First-principles data

compound	symmetry	system	expt.	theory	remark	result
Li2PbNpO6	R3	-	-	r²SCAN	-	electron effective mass for density of states calculations 1.4 m_0; effective density of states in the conduction band at room temperature 4.3e+19 cm^-3; energy separation to the next conduction band of the same spin 0.76 eV; DOS effective mass m*_DOS (holes) 35 m_0; effective density of states for holes at room temperature 5.2e+21 cm^-3; VB1–VB2 splitting in the spin channel of the VBM 0.44 eV
Y2Pd3AuGa4	P-4m2	-	-	r²SCAN	-	colour parameter L* 81; redness (a*) 3; CIELAB b* (+ yellow, − blue) 13; chroma C* 13
HfTiCSe	P63mc	-	-	r²SCAN	-	Im ε_inter at ħω = 3 eV 8.2; Im ε_inter at ħω = 5 eV 13
Mg7ReP4N12	P1	widely separated impurity pair	-	HSE	-	calculated max. energy gap near EF 1.928 eV; calculated E_LUMO − E_HOMO 1.928 eV; total spin magnetic moment of the cell 6 Bohr magnetons; largest on-site spin moment 1.580 Bohr magnetons; pair interaction energy E_int (negative values indicate attraction) 0.004 eV
CdSbS2Cl	Pnma	-	volume = 23.80 Å³/atom (293 K, diffraction)	r²SCAN+rVV10	-	cell volume per atom 23.3 Å3/atom
amorphous (La2O3)0.505(Ta2O5)0.257(Al2O3)0.143(HfO2)0.095	-	-	-	r²SCAN+rVV10	a learned potential made the glass	mass density 6.56 g/cm^3
LiPr2(CN2)2F3	C2/c	-	-	r²SCAN	-	dν/dP of the highest-wavenumber mode 6.0 cm-1/GPa; Grüneisen parameter of the highest-frequency mode 0.28; lowest mode Grüneisen constant from 50 cm-1 upwards -0.05; incompressibility 98 GPa
Sc4SiSeS2	P2/m	-	-	r²SCAN	-	Si-site Vzz 0.50 ×10²¹ V/m²; silicon electric field gradient (EFG) asymmetry parameter 0.48; Se-site Vzz 1.83 ×10²¹ V/m²; selenium electric field gradient (EFG) asymmetry parameter 0.39
Ti2V2O7	C2/m	-	-	r²SCAN+U	-	cell volume per atom 12.1 Å3/atom
Ba2Ga6O11	Pnnm	K on Ba's site, site 4g at 0.03 0.15 0, in the growth that favours it most	-	r²SCAN with HSE06 band edges	further charges may be stable	defect formation energy ΔHD,q (q = +1, EF = EV) 2.16 eV; defect formation energy ΔHD,q (q = 0, EF = EV) 1.27 eV; defect formation energy ΔHD,q (q = -1, EF = EV) 2.48 eV
alpha-alumina	-	vacancy–calcium defect pair (VAl–CaAl)	-	PBE0	Ca_Al–v_Al(+3) can rearrange into a lower defect; the host may rearrange around Ca_Al–v_Al(+3); Ca_Al–v_Al can rearrange into a lower defect; v_Al(+2) can rearrange into a lower defect; the host may rearrange around v_Al(+2); v_Al can rearrange into a lower defect	complex binding energy (isolated defects minus complex) for (Ca_Al-V_Al) (q = +3) from Ca_Al (q = +1) + V_Al (q = +2) 0.89 eV
Ti8Nb6Al	R-3	-	-	r²SCAN	metallic, and in good metals electrons carry most of the heat	ratio of bulk modulus to shear modulus 3.51; longitudinal elastic wave velocity (vl) 5.29 km/s; shear sound velocity 2.40 km/s; average speed of sound 2.71 km/s; Debye temperature (ΘD) 311 K; theoretical minimum κL 0.83 W/m-K
ScRuB2	Pnma	-	-	r²SCAN	-	cell volume per atom 11.2 Å3/atom
manganese aluminum boride	P4/mbm	-	-	r²SCAN	-	elastic constant C11 505 GPa; elastic constant C12 142 GPa; elastic constant C13 103 GPa; elastic constant C33 481 GPa; elastic constant C44 203 GPa; elastic constant C66 189 GPa
yttrium pyrogermanate	P-1	-	-	HSE	-	calculated band gap Eg 5.15 eV
fcc Co (100) deposited on defect chalcopyrite ZnAl2Se4 (100)	-	-	-	r²SCAN+rVV10 with HSE06 band edges	this method failed a lab check: a barrier's change between two metals on one substrate	Ec − EF at the interface 1.95 eV; EF − Ev at the interface 1.28 eV
CaNiSnO(PO4)2	Pnma	-	-	HSE	-	size of the largest magnetic moment inside any nickel atomic sphere 1.74 Bohr magnetons
MgTa4Pt5	P4/mmm	-	-	r²SCAN	-	maximum ρλ over the transport axes 30.1 ×10⁻¹⁶ Ω m²
Ir3Zn2Ga	Cmmm	-	-	r²SCAN	-	Im ε_inter at ħω = 0.5 eV 34; Im ε_inter at ħω = 0.75 eV 15; Im ε_inter at ħω = 1 eV 8.2; Im ε_inter at ħω = 1.25 eV 5.5; Im ε_inter at ħω = 1.5 eV 4.9; Im ε_inter at ħω = 2 eV 9.1
ordered Rb0.5Li0.5Cl	Cmcm	neutral lithium monovacancy (VLi), 48-site supercell	-	r²SCAN+D3(BJ)	-	total spin magnetic moment of the cell 1 Bohr magnetons; largest on-site spin moment 0.424 Bohr magnetons
CdSO4·H2O	P21/c	fluorine substitutional on oxygen (FO), Wyckoff 4e, x = 0.28, y = 0.1, z = 0.23	-	DD-RSH-CAM	-	ε(+/-) − Ev 5.75 eV; Ec − ε(+/-) 2.57 eV
Tl2TiI2Cl4	I4/mmm	-	-	r²SCAN	-	r2SCAN Eg w/o SOC 1.23 eV
Ni8Ir2Ge	C2/m	-	-	r²SCAN	-	Bader volume averaged over Ni sites 10.3 Å3; Bader volume averaged over Ir sites 15.5 Å3; Bader volume averaged over Ge sites 12.7 Å3
MgGaBSe2STe	P1	-	-	r²SCAN	doubtful	conduction-band effective mass 0.26 m_0